Simulation summary

wurtzite aluminum nitride (space group P63mc), Y at the Al position complexed with O at the N position by HSE06 → binding energy (positive if they attract) (Fermi level at the valence band's top) 0.44 eV, binding energy (positive if they attract) (Fermi level at mid-gap) 0.56 eV, binding energy (positive if they attract) (Fermi level at the conduction band's bottom) 0.83 eV, binding energy (positive if they attract) (between neutral defects) 0.86 eV
half-Heusler ZrNiBi by r2SCAN → permittivity at 633 nm (ε1) 18, permittivity at 633 nm (ε2) 11
MgHfF6 (space group Fm-3m) by r2SCAN → gap slope with pressure 32.4 meV/GPa, calculated gap slope with log volume -2.69 eV, calculated least direct gap slope with log volume -2.69 eV, hydrostatic bulk modulus 82.9 GPa
Ti4TaN4 (space group I4/m), (110)-oriented surface, outermost layer TiN, subsurface TiN and Ta by r2SCAN → outer atoms move out from slab middle (N) -0.02 Å, outer atoms move out from slab middle (Ti) -0.21 Å
DyIrGe (space group Pnma) by r2SCAN → interband ε2 (0.5 eV) 27, interband ε2 (0.75 eV) 22, interband ε2 (1 eV) 24, interband ε2 (1.25 eV) 23, interband ε2 (1.5 eV) 20, interband ε2 (2 eV) 13
36H-silicon carbide by r2SCAN+D3(BJ) → volume 10.2 Å³/atom; vs expt.: volume = 10.33 Å³/atom (diffraction)
W2Rh5Ir (space group Amm2) by r2SCAN → states at Fermi level with spin-orbit coupling 0.73 per eV per atom, cohesive energy with spin-orbit coupling 6.28 eV/atom
K2NdP2S7 (space group P21/c) by r2SCAN+rVV10 → elastic constant (C11) 34.3 GPa, elastic constant (C12) 16.8 GPa, elastic constant (C13) 25.1 GPa, elastic constant (C22) 47.1 GPa, elastic constant (C23) 15.9 GPa, elastic constant (C33) 45.4 GPa